BaEr2S4 (space group Pnma, No. 62) was studied in r2SCAN, where its stiffness matrix element C44 equals 43.0 GPa, its stiffness matrix element C55 equals 31.7 GPa and its stiffness matrix element C66 equals 36.5 GPa.
Within AM05, the point defect V(Sr)× in AuCa2Sr (space group P4/mmm, No. 123) (32-site supercell, all Δμ = 0 relative to the elemental phases) is found to have a formation enthalpy of 0.95 eV.
Within HSE06, CoAgTe4 (space group P2/m) (at 1 GPa) is found to have a lowest zone-centre optic mode frequency (negative when imaginary) of 62.03 cm⁻¹.
AcF7Ge (space group P2_1/m, No. 11) was studied in r2SCAN shifted to the HSE06 gap, where its static index of refraction (electronic only) equals 1.46, its ion-clamped dielectric constant equals 2.13, its refractive index at a wavelength of 589 nm equals 1.47, its long-wavelength birefringence equals 0.013, its birefringence Δn at 589 nm equals 0.013 and its reciprocal dispersive power equals 100.
Co2Ga3Ir (space group P4/mmm, No. 123) was studied in r2SCAN with spin–orbit coupling, where its orbital moment of Co for c-axis magnetisation equals 0.026 Bohr magnetons.
Within r2SCAN, GeSc4SeTe2 (space group P2/m, No. 10) is found to have a DOS at EF of 0.44 per eV per atom.
A (10-11)-oriented surface of LuRbS2 (space group R-3m, No. 166) (terminated by half a layer of Rb, with S beneath) was studied in r2SCAN+rVV10, where its theoretical surface band gap equals 2.57 eV.
O7Pb2Pt2 (space group Fd-3m, No. 227) was studied in r2SCAN, where its net magnetic moment μ equals 0.06 Bohr magnetons per atom.
Electrons in HgO (space group P3221) was studied in HSE06 with spin–orbit coupling, where its maximum power factor divided by relaxation time at 300 K equals 7.2 ×10¹⁰ W/(m K² s), its maximum power factor divided by relaxation time at 600 K equals 17 ×10¹⁰ W/(m K² s) and its maximum power factor divided by relaxation time at 900 K equals 29 ×10¹⁰ W/(m K² s).
Within r2SCAN+rVV10, AuBiEuSr (space group F-43m, No. 216) is found to have a ΔEf of -0.96 eV atom⁻¹.
ZnC2H6 (space group P21/c) was studied in r2SCAN+rVV10, where its avg. Bader charge (Zn) equals 0.83 e, its avg. Bader charge (C) equals -0.42 e and its avg. Bader charge (H) equals 0.00 e.
The point defect V(O)× in ordered Ba0.5Ca0.5TiO3 (space group Amm2, No. 38) (O-rich regime) was studied in r2SCAN, where its formation enthalpy equals 5.81 eV.
CsSr(CO3)2 (space group C2/c) was studied in r2SCAN, where its average volume per atom equals 16.8 Å³/atom.
The point defect K(Ba) in BaC4Mg3O12 (space group R32, No. 155) (at the defect's most favorable μ limit) was studied in r2SCAN with HSE06 band edges (remark: further charges may be stable), where its E_form (EF at midgap) equals -1.66 eV.
Within r2SCAN, HfPdSi (space group Pnma, No. 62) is found to have a net magnetic moment μ of 0.00 Bohr magnetons per atom.
Within r2SCAN+rVV10, C4H8CuN2O6 (space group P21/c) is found to have an average volume per atom of 10.2 Å³/atom. As measured, it has a volume of 10.68 Å³/atom (298 K, diffraction).
Within r2SCAN, BeLi2O2 (space group Pmma, No. 51) is found to have a net magnetic moment μ of 0.00 Bohr magnetons per atom.
P-type conduction in As4BeMgSi2 (space group I-4, No. 82) was studied in HSE06 with spin–orbit coupling, where its Seebeck coefficient S at T = 600 K and doping concentration 1e+18 cm⁻³ equals 605 μV K⁻¹, its Seebeck coefficient S at T = 600 K and doping concentration 1e+19 cm⁻³ equals 409 μV K⁻¹, its Seebeck coefficient S at T = 600 K and doping concentration 1e+20 cm⁻³ equals 226 μV K⁻¹ and its Seebeck coefficient S at T = 600 K and doping concentration 1e+21 cm⁻³ equals 98 μV K⁻¹.
AuPZr3 (space group Cmcm, No. 63) was studied in r2SCAN, where its CIELAB lightness L* equals 77, its redness (a*) equals 3, its b* value equals 9 and its C*ab equals 9.
Within RPA@r2SCAN, O2RbSc (space group I-42d, No. 122) (under an applied pressure of 3 GPa) is found to have an enthalpy difference with respect to the P63/mmc structure of 150.9 meV/atom.
Tin-119 Mössbauer spectra of K2S6Sn2U (space group C2/m, No. 12) was studied in r2SCAN+rVV10, where its isomer shift at Sn nuclei (CaSnO3 or SnO2 standard) equals 3.68 mm/s, its quadrupole splitting ΔEQ of Sn equals -0.20 mm/s, its electric field gradient Vzz at Sn equals 2.37 ×10²¹ V/m² and its EFG asymmetry (Sn) equals 0.34.
Within HSE06, InAl2P3 (space group Immm) (on the lattice of GaAl2P3) is found to have a lowest zone-centre optic mode frequency (negative when imaginary) of 62.66 cm⁻¹.
Within r2SCAN+rVV10, tantalum titanium oxide glass (Ti/(Ta+Ti) = 0.5) (remark: a learned potential made the glass) is found to have a specific heat capacity in the harmonic approximation at 100 K of 0.156 kJ/(kg K), a specific heat capacity in the harmonic approximation at 150 K of 0.239 kJ/(kg K), a specific heat capacity in the harmonic approximation at 200 K of 0.305 kJ/(kg K), a specific heat capacity in the harmonic approximation at 250 K of 0.356 kJ/(kg K), a specific heat capacity in the harmonic approximation at 300 K of 0.394 kJ/(kg K) and a specific heat capacity in the harmonic approximation at 400 K of 0.443 kJ/(kg K).
AcMg2Pt (space group Cmcm) was studied in r2SCAN, where its DOS at EF equals 0.47 per eV per atom.